Simulation summary

According to r²SCAN, BeSiP2 (space group I-42d) has a lattice constant a of 5.115 Å, a lattice constant c of 10.19 Å, a density of 2.466 g/cm³ and a mean distance to the nearest neighbour of 2.194 Å.
According to r²SCAN, Ca2In8Ga (space group Cmmm) has a lattice constant a of 6.729 Å, a lattice constant b of 6.770 Å and a lattice constant c of 12.47 Å.
According to r²SCAN, As on the Mg site in pyrite-type MgO2 (1-in-16 replacement) has a lattice constant a of 4.866 Å and a change in volume per atom of 2.001 %.
At the r²SCAN level, Mg on the Ti site in baddeleyite-type TiO2 (space group No. 14) (1-in-8 replacement) shows a lattice constant a of 4.855 Å, a lattice constant b of 4.852 Å, a lattice constant c of 5.046 Å, a mean distance from the doped site to its 7 nearest neighbours of 2.113 Å and a change in volume per atom of 0.965 %.
According to MS2, CuBaSF (space group No. 129) has a lattice constant a of 4.075 Å and a lattice constant c of 9.035 Å. Experiment gives CuBaSF (P4/nmm) a = 4.123, c = 9.033 Å.
According to r²SCAN, Al7P2As3Bi2 (space group No. 160) has a lattice constant a of 4.096 Å, a lattice constant c of 70.73 Å, a density of 4.332 g/cm³, a mean distance to the nearest neighbour of 2.471 Å, a shortest distance from P to its first shell of neighbours of 2.366 Å and a longest distance from P to its first shell of neighbours of 2.464 Å.
At the SCAN level, Zn2P2S6 (space group No. 12) shows a lattice constant a of 5.955 Å, a lattice constant b of 10.318 Å, a lattice constant c of 6.939 Å and a cell angle β of 106.58 degrees. Measurements on Zn2P2S6 (C2/m) find a = 5.958, b = 10.325, c = 6.765 Å (monoclinic layered, single crystal, single-crystal XRD, on the paper's own axes).
According to r2SCAN+rVV10, Nb4WSe10 (space group R3m) (+1.5% biaxial strain in the (0001) plane) has a lattice constant a of 3.483 Å, a lattice constant c of 95.70 Å, a density of 6.666 g/cm³, a mean distance to the nearest neighbour of 2.598 Å, a shortest distance from W to its first shell of neighbours of 2.570 Å and a longest distance from W to its first shell of neighbours of 2.572 Å.
According to PBE, In7Mn4Ho4 (space group No. 139) has a lattice constant a of 15.10 Å and a lattice constant c of 5.973 Å.
At the HSE06 level, RhSi (space group No. 14) shows a lattice constant a of 4.572 Å, a lattice constant b of 4.542 Å, a lattice constant c of 5.529 Å and a cell angle β of 115.51 degrees. As measured, it has a = 4.588, b = 4.568, c = 5.535 Å (on the paper's own axes).
According to r²SCAN, Sc2RhZn (space group Fm-3m) has a lattice constant a of 6.535 Å, a density of 6.145 g/cm³ and a mean distance to the nearest neighbour of 2.830 Å.
According to r²SCAN, Sn on the B site (site 2 of 2) in Al4B3As7 (space group No. 44) (1-in-6 replacement) has a lattice constant a of 3.848 Å, a lattice constant b of 26.50 Å, a lattice constant c of 5.423 Å, a mean distance from the doped site to its 4 nearest neighbours of 2.627 Å and a change in volume per atom of 5.732 %.
According to PBEsol, Fe3B (space group No. 62) (+1.5% [001] uniaxial strain) has a lattice constant a of 5.221 Å, a lattice constant b of 6.492 Å, a lattice constant c of 4.385 Å, a density of 7.971 g/cm³, a mean distance to the nearest neighbour of 2.046 Å and a shortest distance from B to its first shell of neighbours of 2.029 Å. Measurements on Fe3B (Pnma) find a = 5.43, b = 6.66, c = 4.45 Å (polycrystal, X-ray and electron diffraction, on the paper's own axes). Measurements on unstrained Fe3B (phase not stated) find a density of 7.383 g/cm³ (X-ray).
At the HSE06 level, wurtzite CdTe (space group No. 186) (+1% (11-20) biaxial strain) shows a lattice constant a of 4.661 Å, a lattice constant c of 7.674 Å, a density of 5.575 g/cm³, a mean distance to the nearest neighbour of 2.848 Å, a shortest distance from Cd to its first shell of neighbours of 2.848 Å and a longest distance from Cd to its first shell of neighbours of 2.862 Å. In experiments on unstrained CdTe (P63mc), a = 4.57, c = 7.47 Å. In experiments on unstrained CdTe (wurtzite, P63mc), the density is 5.9 g/cm³ (300 K).
At the r²SCAN level, YLi3As2 (space group No. 164) shows a lattice constant a of 4.215 Å, a lattice constant c of 6.773 Å, a density of 4.137 g/cm³ and a mean distance to the nearest neighbour of 2.620 Å.
At the PBEsol level, Na2MoO4 (space group Fd-3m) shows a lattice constant a of 9.095 Å. In experiments on it, a = 9.108 Å (298 K).
At the HSE06+D3 level, C10H6O6 (space group C2/c) (at 1.5 GPa) shows a lattice constant a of 12.66 Å, a lattice constant b of 6.449 Å, a lattice constant c of 10.07 Å, a density of 1.807 g/cm³, a mean distance to the nearest neighbour of 1.170 Å and a shortest distance from H to its first shell of neighbours of 1.011 Å. In the lab, C10H6O6 (C2/c) shows a = 13.226, b = 6.747, c = 10.358 Å (296 K, X-ray diffraction, on the paper's own axes).
According to PBEsol, FePtCo4 (space group No. 25) has a lattice constant a of 2.569 Å, a lattice constant b of 3.480 Å, a lattice constant c of 7.682 Å, a density of 11.77 g/cm³ and a mean distance to the nearest neighbour of 2.423 Å.
According to r2SCAN+D3(BJ), PdHF6 (space group C2/m) (-0.75% biaxial strain in the (001) plane) has a lattice constant a of 4.910 Å, a lattice constant b of 8.132 Å, a lattice constant c of 5.130 Å, a density of 4.043 g/cm³, a mean distance to the nearest neighbour of 1.595 Å and a shortest distance from Pd to its first shell of neighbours of 1.866 Å.
At the r²SCAN level, In2Ag4Ca3 (space group No. 12) (+1.2% [100] uniaxial strain) shows a lattice constant a of 11.43 Å, a lattice constant b of 4.745 Å, a lattice constant c of 9.091 Å, a density of 5.832 g/cm³, a mean distance to the nearest neighbour of 2.923 Å and a shortest distance from Ca to its first shell of neighbours of 3.117 Å.
According to r²SCAN, FeCs3Br5 (space group No. 140) has a lattice constant a of 9.711 Å and a lattice constant c of 15.14 Å. Experiment gives it a = 9.6, c = 15.35 Å (Cs3CoCl5 type, powder, X-ray diffraction).
At the r2SCAN+rVV10 level, 2H-WSe2 shows a lattice constant a of 3.305 Å and a lattice constant c of 13.17 Å. Experiment gives it a = 3.282, c = 12.96 Å (2H hexagonal, quoted from earlier work).
At the r²SCAN level, Zn4Si3GeN8 (space group P1) shows a lattice constant a of 5.062 Å, a lattice constant b of 5.286 Å, a lattice constant c of 6.297 Å, a density of 5.228 g/cm³, a mean distance to the nearest neighbour of 1.820 Å and a shortest distance from Si to its first shell of neighbours of 1.738 Å.
At the PBEsol level, Sb2CrO2S3 (space group I4/mmm) (no spin) shows a lattice constant a of 3.572 Å, a lattice constant c of 19.28 Å, a density of 5.721 g/cm³ and a mean distance to the nearest neighbour of 2.245 Å.